DFT results

Ta2NbS6 [P-31m]
functional: r2SCAN+D3(BJ)
volume: 19.3 Å³ per atom

Cd2Zr3O8 [C2/m]
functional: r²SCAN
lowest optical phonon at the zone centre (negative if imaginary): 90.99 cm⁻¹
mean electronic relative permittivity: 4.153
long-wavelength refractive index (mean over directions): 2.038

B2 YbAg
functional: r²SCAN
plasma frequency: 5.47 eV
rms Fermi velocity: 5.35 ×10⁵ m/s
resistivity times mean free path: 9.32 ×10⁻¹⁶ Ω m²

RbPuGe2Br8 [P-1]
functional: r2SCAN+rVV10
electron mass (at 4° from b): 13 m_e
electron mass (at 2° from a): 23 m_e

Cs₂GeF₂Cl₄ [I4/mmm, #139], 1 GPa
functional: GGA-PBEsol
volume: 25.7 Å³ per atom

PdCrTiO₆ [P4₂nm, #102]
functional: r²SCAN
remark: may be too low, without LO-TO splitting
highest phonon frequency: 780 cm-1

L12 trinickel aluminide
functional: LDA
isotropic shear modulus: 95.6 GPa
isotropic Young's modulus: 251 GPa
isotropic Poisson's ratio: 0.312
elastic constant C11: 286 GPa
elastic constant C12: 190 GPa
elastic constant C13: 190 GPa
observed: shear modulus 77.3 GPa (L1_2), Young's modulus 200 GPa, Poisson's ratio 0.305 (cubic L12, ceramic, 300 K), C11 224.3 GPa (cubic, single crystal), C12 149 GPa (L1_2, extrapolated to 0 K)

LiErO₂ [P2₁/c, #14]
functional: r²SCAN
highest polar longitudinal frequency: 707 cm-1

RbCeTa₂O₇ [P4/mmm, #123]
functional: HSE06
sizes of the largest moments within atomic spheres (Ce): 0.96 μB

Mg₃ZnIn₂ [P4/mmm, #123]
functional: r²SCAN
states at the Fermi level per eV per atom of its element (Zn 3d): 0.005
states at the Fermi level per eV per atom of its element (In 5s): 0.094
states at the Fermi level per eV per atom of its element (In 5p): 0.42

Nb₂Ni₃Pt₃ [R32, #155]
functional: r²SCAN
energy of formation: -0.47 eV per atom

Pt₂PdSe₆ [P3̄1m, #162]
functional: rVV10
volume: 21.5 Å³ per atom

Sc₂(SeO₃)(SeO₄)(TeO₃) [P2₁/c, #14], (101̄) surface plane, outermost layer half a layer of O, subsurface O, O, half a layer of O, 2 O, SeTe, O, Sc₂O₂, Se₂O₂, Sc₂O₂, O, SeTe, 2 O and 2 O
functional: r²SCAN
filled surface states above valence top: 0.15 eV
empty surface states below conduction bottom: 0.11 eV
tensile surface stress averaged over directions: 0.7 N/m

SrMg₂VF₈ [Cmmm, #65]
functional: r2SCAN+U shifted to the HSE06 gap
refractive index at long wavelengths: 1.44
electronic permittivity: 2.08
refractive index at 589 nm: 1.45
birefringence at long wavelengths: 0.033
birefringence at 589 nm: 0.035
Abbe number: 88

Cu₃Si₂ [R3̄m, #166], shear strain of +2.25% between the [0001] and [11̄00] directions
functional: PET-OMAD-S (machine-learned potential)
energy relative to the unstrained cell: 1.035 meV/atom
shear stress: 1.264 GPa

DyFe₄Si₂ [Pnnm, #58]
functional: r²SCAN
remark: metallic, and in good metals electrons carry most of the heat
bulk over shear modulus: 1.80
longitudinal sound speed: 5.67 km/s
transverse sound speed: 3.21 km/s
mean sound speed: 3.57 km/s
Debye temperature: 439 K
minimum lattice thermal conductivity: 1.1 W/(m K)

GdPtSn [P6̄2m, #189]
functional: r²SCAN
states at Fermi level with spin-orbit coupling: 0.29 per eV per atom

Nb3AsTe3 [P63/m]
functional: r²SCAN
reflectance (450 nm): 35 %
reflectance (550 nm): 40 %
reflectance (633 nm): 38 %
reflectance (650 nm): 38 %

CaRhSn [Pnma, #62]
functional: r²SCAN
volume: 21.8 Å³ per atom

Sc₂AuAl₃ [R3̄m, #166]
functional: r²SCAN
states at the Fermi level per eV per atom of its element (Sc 3d): 1.11
states at the Fermi level per eV per atom of its element (Au 5d): 0.12
states at the Fermi level per eV per atom of its element (Al 3p): 0.26

FeCo₃Si₂ [Cm, #8], Cm atomic arrangement with 38% mixed pairs
functional: HSE06
remark: doubtful: it includes the strain energy of another functional's geometry
energy relative to the C2/m order with 47% unlike pairs: 89.96 meV/atom

amorphous germanium-tellurium-selenium (34 at.% Ge, 35 at.% Te and 31 at.% Se)
functional: r2SCAN+rVV10
remark: a learned potential made the glass
density: 4.91 g/cm³

ditungsten pentoxide [C2/c, #15], under biaxial strain of -2% in the (001) plane
functional: PET-MAD-S 1.6 (machine-learned potential)
energy relative to the unstrained cell: 10.82 meV/atom
mean in-plane stress, positive in tension: -6.706 GPa

RbLiHfSe₃ [P2₁/m, #11]
functional: r2SCAN+rVV10
theoretical least direct gap: 1.46 eV
theoretical band gap with spin-orbit coupling: 1.34 eV

film of MoSe₂(0001) on AlInAs₂(112) [zincblende (110)]
functional: r2SCAN+rVV10
work of separation: 0.26 J/m²
shortest distance across: 3.47 Å
interface dipole: 0.02 eV

W₃Cr₂ [P4/mmm, #123]
functional: SCAN
density of states within about 0.2 eV of the Fermi level: 0.448 states/eV per atom

TlPuSn₂Cl₈ [P1̄, #2]
functional: r2SCAN+U
theoretical least direct gap: 1.99 eV
theoretical band gap with spin-orbit coupling: 1.79 eV

MgZrTe₂ [P6₃/mmc, #194]
functional: PET-OMAD-S (machine-learned potential)
volume: 24.4 Å³ per atom

cubic Laves phase CuBe₂
functional: r²SCAN
colour CIELAB (L*): 73
colour CIELAB (a*): 7
colour CIELAB (b*): 1
colour CIELAB (C*): 7

kaolinite (Al₂Si₂O₅(OH)₄)
functional: HSE06
electronic permittivity: 2.43
refractive index: 1.56
birefringence: 0.012
reflectance below the gap: 0.048
electronic polarisability: 12.5 Å³ per formula unit
observed: refractive index 1.56 (kaolin, powder, mean index), size of the birefringence 0.007 (kaolin)

AgIn₃P₂Te₂ [P4̄m2, #115], Te monovacancy (V_Te), at the chemical potential limit most favorable to the defect
functional: r2SCAN+rVV10 with HSE06 band edges
formation energy with Fermi level in mid gap: 1.18 eV

Sc₆Al₂ON [Fm3̄m, #225]
functional: r²SCAN
field gradient Vzz (Sc): -4.73 ×10²¹ V/m²
field gradient's asymmetry (Sc): 0.00
quadrupole coupling size (Sc): 25.2 MHz
highest NQR line (Sc): 5.39 MHz
field gradient Vzz (Al): 0.00 ×10²¹ V/m²
field gradient Vzz (O): 0.00 ×10²¹ V/m²